Calculations on C6H6N10O8 (P-1, #2) with r²SCAN+rVV10 yield an energy above the convex hull of 600 meV per atom, an E_coh of 4.48 eV/atom and a crystallographic density D_x of 1.98 g cm⁻³.
In the lab, MgS (Fm-3m) shows a bulk modulus of 78.9 GPa (powder, high-pressure equation of state). Calculations on MgS (P42/mnm) with DFT (r2SCAN) yield a compression modulus of 54 GPa.